Computed values

When C26H16O2 in P21/c is calculated with HSE06+D3, the cell parameter a is 17.72 Å, the cell parameter along the b axis is 7.525 Å, the lattice parameter c is 6.610 Å, the volumetric mass density is 1.376 g/cc, the mean nearest-neighbour (NN) spacing is 1.163 Å and the β angle of the conventional unit cell is 99.13 deg. Measurements on it find a = 17.914, b = 7.661, c = 6.658 Å (single crystal, 296 K, single-crystal X-ray diffraction, on the paper's own axes).
We ran PBEsol on In substituting for Sn (site 3 of 3) in PbSnS2 in P1 (1 in 6) and found that its cell parameter a is 4.101 Å, its cell parameter along the b axis is 7.103 Å, its lattice parameter c is 10.83 Å, its mean dopant-site bond length (CN = 6) is 2.804 Å and its change in cell volume per atom is -0.685 %.
We ran r²SCAN on Co4CuFeSc2C2 in I4/mmm and found that its cell parameter a is 5.336 Å, its lattice parameter c is 7.751 Å, its volumetric mass density is 7.058 g/cc, its mean nearest-neighbour (NN) spacing is 2.053 Å, its shortest center-to-vertex distance in the Sc coordination polyhedron is 2.668 Å and its maximum first-shell Sc–neighbour separation r_max is 2.705 Å.
When Li substituting for Au in Y5Au2Sb in I4/mcm (1 in 8) is calculated with r²SCAN, the cell parameter a is 8.085 Å, the lattice parameter c is 13.05 Å, the mean dopant-site bond length (CN = 9) is 3.107 Å and the change in cell volume per atom is 0.251 %.
When 1T-TiS2 in P-3m1 is calculated with r²SCAN+D3(BJ), the cell parameter a is 3.403 Å, the lattice parameter c is 5.684 Å, the volumetric mass density is 3.261 g/cc, the mean nearest-neighbour (NN) spacing is 2.416 Å and the average bond length from Ti to its 6 closest atoms is 2.416 Å. When it is measured, a = 3.408, c = 5.701 Å (CdI2 type) and the density is 3.21 g/cm³ (polycrystal).
We ran r²SCAN on Zr2Zn3Ge in Pmm2 and found that its cell parameter a is 3.280 Å, its cell parameter along the b axis is 4.240 Å, its lattice parameter c is 7.325 Å, its volumetric mass density is 7.356 g/cc and its mean nearest-neighbour (NN) spacing is 2.589 Å.
When Pt4Nb3 in I4/mmm is calculated with r²SCAN, the cell parameter a is 3.381 Å, the lattice parameter c is 20.31 Å, the volumetric mass density is 15.14 g/cc and the mean nearest-neighbour (NN) spacing is 2.726 Å.
We ran r²SCAN on Nb at the In position in zinc-blende indium(III) arsenide in F-43m (with 25% niobium) and found that its cell parameter a is 6.077 Å, its mean dopant-site bond length (CN = 4) is 2.573 Å and its change in cell volume per atom is -1.523 %.
We ran r²SCAN on Cd4ZnS4Te in C2 and found that its cell parameter a is 5.920 Å, its cell parameter along the b axis is 29.54 Å, its lattice parameter c is 4.186 Å, its volumetric mass density is 4.945 g/cc, its mean nearest-neighbour (NN) spacing is 2.529 Å and its average bond length from S to its 4 closest atoms is 2.514 Å.
When Ca at the Na position in NaH2I in P21/m (with 25% calcium) is calculated with r²SCAN+D3(BJ), the cell parameter a is 4.516 Å, the cell parameter along the b axis is 4.409 Å, the lattice parameter c is 9.092 Å, the mean dopant-site bond length (CN = 2) is 2.176 Å and the change in cell volume per atom is -1.834 %.
When GaSH in P1 is calculated with r²SCAN+D3(BJ), the cell parameter a is 3.576 Å, the cell parameter along the b axis is 3.576 Å and the lattice parameter c is 10.17 Å.
When Zn3Mn2Zr in P4/mmm ((001) biaxial strain, ε = -1%) is calculated with r²SCAN, the cell parameter a is 3.088 Å, the lattice parameter c is 9.772 Å, the volumetric mass density is 7.081 g/cc, the mean nearest-neighbour (NN) spacing is 2.686 Å, the shortest center-to-vertex distance in the Zn coordination polyhedron is 2.641 Å and the maximum first-shell Zn–neighbour separation r_max is 3.088 Å.
We ran r²SCAN on ordered CdS0.25Se0.5Te0.25 in Amm2 and found that its cell parameter a is 4.367 Å, its cell parameter along the b axis is 8.743 Å, its lattice parameter c is 12.34 Å, its volumetric mass density is 5.407 g/cc, its mean nearest-neighbour (NN) spacing is 2.625 Å and its average bond length from Cd to its 4 closest atoms is 2.678 Å.
We ran r²SCAN on Ga5In2PSb6 in R3m and found that its cell parameter a is 4.358 Å, its lattice parameter c is 75.00 Å, its volumetric mass density is 5.411 g/cc, its mean nearest-neighbour (NN) spacing is 2.630 Å, its shortest center-to-vertex distance in the Sb coordination polyhedron is 2.649 Å and its maximum first-shell Sb–neighbour separation r_max is 2.821 Å.
When SnZn5Ca5Li in Imm2 is calculated with r²SCAN, the cell parameter a is 5.055 Å, the cell parameter along the b axis is 15.32 Å, the lattice parameter c is 7.230 Å, the volumetric mass density is 3.873 g/cc and the mean nearest-neighbour (NN) spacing is 2.959 Å.
We ran PBE+D3 on cadmium monoantimonide (CdSb) in Pbca and found that its cell parameter a is 6.471 Å, its cell parameter along the b axis is 8.291 Å and its lattice parameter c is 8.545 Å. Experimentally, it has a = 6.471, b = 8.253, c = 8.526 Å (quoted from Almin, on the paper's own axes).